1. KNa(IO3)2 (P21/c): DD-r2SCANH with spin-orbit coupling calculated band gap 6.9 eV
2. CuAu-ordered GaP0.5As0.5 (P-4m2): r2SCAN+rVV10 calculated band gap 1.5 eV [experiment: GaP0.5As0.5 (alloy, F-43m): band gap = 2.0 eV (300 K)]
3. MgTe (P63mc), (10-10) facet, 12.0 Å film: PBE0@PBE calculated band gap 3.4 eV [experiment: bulk MgTe (F-43m): band gap = 3.67 eV (2 K)]
4. MgAgAs-type LuPtSb: HSE03 calculated band gap 0.4 eV
5. BaSn2V2O8 (R-3m): HSE06 calculated band gap 3.2 eV
6. B2AsSb (R3m), +0.75% uniaxial strain along [0001]: PBEsol calculated band gap 0.6 eV
7. K2NaAlP2 (Ibam): DD-r2SCANH calculated band gap 3.0 eV
8. Ru3Ir (P-6m2): PBEsol calculated band gap 0.0 eV
9. KH4BO4 (I-4): HSE06 calculated band gap 7.2 eV
10. Rb3BP2 (C2/c): HSE06 calculated band gap 2.4 eV
11. Ru3Pt (P-6m2): LDA calculated band gap 0.0 eV
12. LuPO4 (Cmcm): HSE06 calculated band gap 7.7 eV [experiment: LuPO4 (I41/amd): band gap = 8.3 eV]